Computed values

1. LaPd6Bi intermetallic (space group P4/mmm, tetragonal), (112) face, LaPd6Bi termination above LaPd6Bi: r2SCAN work function 3.84 eV
2. Sc6SbSe4(131) (space group C2/m, monoclinic): r2SCAN work function 3.12 eV
3. SrPd2GaAl (space group P4/nmm), (101) surface, ending in PdGa over PdAl: r2SCAN work function 4.37 eV
4. Sr6Mg23 intermetallic (space group Fm-3m, cubic), (110) face, Sr2Mg11 termination above 2 Mg: r2SCAN work function 3.39 eV
5. BaIr2B2 (space group I4/mmm), (101) surface, 3.7 Å film: PBEsol work function 4.41 eV
6. HfTi2Mn intermetallic (space group Immm, orthorhombic), (011) face, Ti termination above Mn: r2SCAN work function 3.30 eV
7. zirconium indium nitride (Zr6In2N) (space group Fm-3m, cubic), (211) face: r2SCAN work function 3.70 eV
8. ordered Hf0.75Ti0.25N(01-18) (space group R-3m, rhombohedral): r2SCAN work function 2.23 eV
9. Hf2MnRh intermetallic (space group P4/mmm, tetragonal), (110) face, film 8.9 angstroms in thickness: HSE06 (remark: doubtful) work function 4.04 eV
10. omega-phase zirconium(21-30): r2SCAN work function 3.79 eV [experiment: Zr (P63/mmc): work function = 4.05 eV (photoelectric measurement)]
11. NaCl-type ytterbium(II) sulfide(111), a half-occupied layer of S termination above Yb: r2SCAN work function 4.52 eV
12. NiCu4Al5 intermetallic (space group P4/mmm, tetragonal), (101) face, film 5.8 angstroms in thickness: HSE06 work function 4.27 eV